Computed values

## ZrFe4Ga (space group F-43m, No. 216)
DFT (r2SCAN) results
average volume per atom: 13.7 Å3/atom

## La2MgNbO6 (space group P2_1/c, No. 14), start: r²SCAN
spin-polarised G0W0@r²SCAN results
energy of the lowest unoccupied d state above the CBM (G0W0 from r2SCAN): 0.00 eV

## Mn3(AsO4)2 (space group P21/c)
r²SCAN+U results
net magnetic moment μ: 0.00 Bohr magnetons per atom

## RuPd3Al4 (space group P4/mmm)
DFT (r2SCAN) results
imaginary dielectric function ε_2 (interband only) at 0.5 eV: 55
imaginary dielectric function ε_2 (interband only) at 0.75 eV: 30
imaginary dielectric function ε_2 (interband only) at 1 eV: 26
imaginary dielectric function ε_2 (interband only) at 1.25 eV: 22
imaginary dielectric function ε_2 (interband only) at 1.5 eV: 15
imaginary dielectric function ε_2 (interband only) at 2 eV: 9.3

## CdAl4As2P2S (space group Pm, No. 6), (001) in-plane biaxial strain of -1.5%
DFT (r2SCAN) results
calculated energy band gap: 1.66 eV

## ZrTiPd2Sn2 (space group Pm, No. 6)
DFT (r2SCAN) results
shear modulus: 56.6 GPa
E: 148 GPa
Poisson's ratio: 0.31
ρ: 7.95 g/cc
hydrostatic bulk modulus: 129 GPa
universal elastic anisotropy index: 0.15

## ferroelectric Sn2P2S6
DFT (r2SCAN) results
average volume per atom: 24.7 Å3/atom
measured: volume 22.86 Å³/atom (diffraction)

## AgIn0.625Ga0.375Se2 (space group I-42d, No. 122), disordered solid solution
r²SCAN+rVV10 results
mixing energy: 2.7 meV atom⁻¹
interaction parameter of mixing Ω_mix: 0.047 eV per shared site
ρ: 5.73 g/cc
volume in excess of the Vegard's law prediction: -0.1 %

## Ta2O5 (space group Pmmn)
DFT (r2SCAN) results
hole effective mass along [001]: 1.3 m₀
hole mass along the a-axis: 2.4 m₀
m_h* (∥ b): 24 m₀

## LiGeBiTe3 (space group P3m1), (11-20) surface, 6.4 Å film
PET-OMat-S (machine-learned potential) results
surface energy per unit area: 0.38 J m⁻²

## Rb2H2Se (space group C2/c), on the lattice of Rb2H2Te
DFT (r2SCAN) results
lowest zone-centre optic mode frequency (negative when imaginary): -106.4 cm^-1
mean high-frequency relative permittivity: 3.054
polarization-averaged long-wavelength refractive index: 1.748

## zinc-blende GaP (space group F-43m, No. 216)
DFT (r2SCAN) results
mean linear thermal expansivity at 100 K: 1.4 10⁻⁶/K
mean linear thermal expansivity at 200 K: 4.1 10⁻⁶/K
mean linear thermal expansivity at 300 K: 5.2 10⁻⁶/K
mean linear thermal expansivity at 400 K: 5.7 10⁻⁶/K
mean linear thermal expansivity at 500 K: 6.0 10⁻⁶/K
mean linear thermal expansivity at 700 K: 6.2 10⁻⁶/K
measured: linear thermal expansion coefficient 4.7 10⁻⁶/K (sphalerite)

## Ge (space group R-3m)
MACE-MPA-0 (machine-learned potential) results
remark: doubtful
ω_max(Γ) of the simulation cell: 155.3 cm^-1

## MgThI4Br2 (space group C2/m, No. 12)
r²SCAN+D3(BJ) results
hole effective mass m_h* harmonically averaged over directions: 1.694 m₀
ω_max(Γ) of the simulation cell: 270.5 cm^-1
enthalpy of mixing ΔH_mix from the P-31m end members MgThI6 and MgThBr6: 1.755 meV atom⁻¹

## ZnSnP14 (space group Pnma, No. 62), free holes
r²SCAN with spin–orbit coupling results
remark: The undoped crystal's own electrons and holes change the coefficient by 10 μV/K or more up to 10¹⁸ per cm³ at 900 K, and the second set's often at heavier doping and lower temperature too. Those values hang on the gap, and on giving electrons and holes the same relaxation time. r2SCAN usually makes a gap too narrow. In the DFT code and without spin-orbit coupling, HSE06 gives these bands a gap of 1.88 eV
maximum S²σ/τ at 300 K: 8.5 ×10¹⁰ W/(m K² s)
maximum S²σ/τ at 600 K: 14 ×10¹⁰ W/(m K² s)
maximum S²σ/τ at 900 K: 17 ×10¹⁰ W/(m K² s)

## BeHg4Se5 (space group I-4, No. 82), (001) in-plane biaxial strain of +1%
PET-OMAD-S (machine-learned potential) results
average volume per atom: 25.9 Å3/atom

## MoPt2 (space group Immm, No. 71), -3% uniaxial deformation along [010], cell otherwise fixed
MEAM (force field) results
strain energy E_s: 15.30 meV atom⁻¹
uniaxial normal stress (compression negative): -11.44 GPa

## CsLaMnCl6 (space group P312, No. 149)
r²SCAN+U+rVV10 results
net magnetic moment μ: 0.56 Bohr magnetons per atom

## montroydite (HgO) (space group Pnma), +1% biaxial strain in the (001) plane
HSE06+D3 results
lowest zone-centre optic mode frequency (negative when imaginary): 37.12 cm^-1

## TiMn4Sn (space group F-43m)
DFT (r2SCAN) results
imaginary dielectric function ε_2 (interband only) at 0.5 eV: 79
imaginary dielectric function ε_2 (interband only) at 0.75 eV: 54
imaginary dielectric function ε_2 (interband only) at 1 eV: 41
imaginary dielectric function ε_2 (interband only) at 1.25 eV: 42
imaginary dielectric function ε_2 (interband only) at 1.5 eV: 42
imaginary dielectric function ε_2 (interband only) at 2 eV: 28

## wurtzite MgTe
PBE0 results
calculated energy band gap: 3.95 eV
measured: band gap 3.49 eV (β, wurtzite, direct)

## Mg3Cd3S4Te2 (space group P3m1, No. 156), neutral Cd vacancy (V_Cd) (next to 1 S and 3 Te), calculated in a cell of 48 atoms
PBEsol+D3(BJ) results
remark: doubtful
M_tot per cell: 0.222 μ_B
maximum local spin moment: 0.032 μ_B

## CrV2CN2 (space group Fmmm, No. 69)
hybrid DFT (HSE06) results
calculated energy band gap: 0.00 eV

## ZrNi2Pt (space group Cmcm, No. 63)
DFT (r2SCAN) results
optical absorption per unit volume of a small spherical particle in water between 400 and 700 nm: 9.9 μm²/μm³
optical absorption per unit volume of a small spherical particle in water between 700 and 1350 nm: 2.4 μm²/μm³

## KLa2NbO6 (space group C2/m, No. 12), (001) in-plane biaxial strain of -2%
HSEsol results
calculated E_g (direct): 5.178 eV
strain energy E_s: 8.680 meV atom⁻¹
average in-plane stress (tensile positive): -4.653 GPa

## Mn3Sn(PO4)6 (space group P1)
r²SCAN+U results
dE_g/dP: -18.3 meV/GPa
calculated V(dE_g/dV): 1.21 eV
calculated direct band gap deformation potential ∂E_g,dir/∂ln V: 1.56 eV
volume scaling exponent of the magnetic moment: 0.17
hydrostatic bulk modulus: 66.2 GPa

## Bi2Mg10Te7 (space group C2, No. 5), light: 520, lifetime: 1, gap: HSE06, bands: semilocal, shift: -0.2
a photovoltaic cell's simulation (drift-diffusion from r²SCAN+rVV10 and HSE06, with an input set by hand) results
remark: with an input set by hand
η_PV (520 nm laser illumination): 41.7 %
open-circuit voltage under 520 nm laser illumination: 1.27 V
short-circuit responsivity under a 520 nm laser: 413 mA/W
FF under 520 nm laser irradiation: 80 %

## MnCoB2 (space group P2_1/m, No. 11)
DFT (r2SCAN) results
elastic constant C44: 189 GPa
elastic constant C55: 130 GPa
elastic constant C66: 205 GPa
elastic constant C15: 17.5 GPa
elastic constant C25: 2.5 GPa
elastic constant C35: 24.4 GPa

## V3O5F3 (space group Cc, No. 9)
r²SCAN+U results
B/G: 1.36
longitudinal sound velocity: 5.63 km s⁻¹
transverse acoustic velocity: 3.43 km s⁻¹
Debye velocity: 3.79 km s⁻¹
Debye characteristic temperature: 505 K
κ_ph,min: 1.4 W/(m·K)

## Hf8Fe2Pt (space group C2/m, No. 12)
DFT (r2SCAN) results
Hf 5d PDOS at E_F (states/eV/Hf atom): 0.68
Fe 3d PDOS at E_F (states/eV/Fe atom): 0.57
Pt 5d PDOS at E_F (states/eV/Pt atom): 0.22

## face-centered cubic Rh(111)/orthorhombic AlO2H(100)
r²SCAN+rVV10 results
remark: this method failed a lab check: work of separation
separation work: 0.597 J m⁻²

## Li2EuGeS4 (space group I-42m, No. 121), at T = 300 K
DFT (r2SCAN) results
lattice contribution to the thermal conductivity along a within one grain of size 100 nm: 1.9 W/(m·K)
single-grain lattice thermal conductivity κ_l (b axis, 100 nm grain): 1.9 W/(m·K)
lattice thermal conductivity along the c axis within a single 100 nm grain: 1.6 W/(m·K)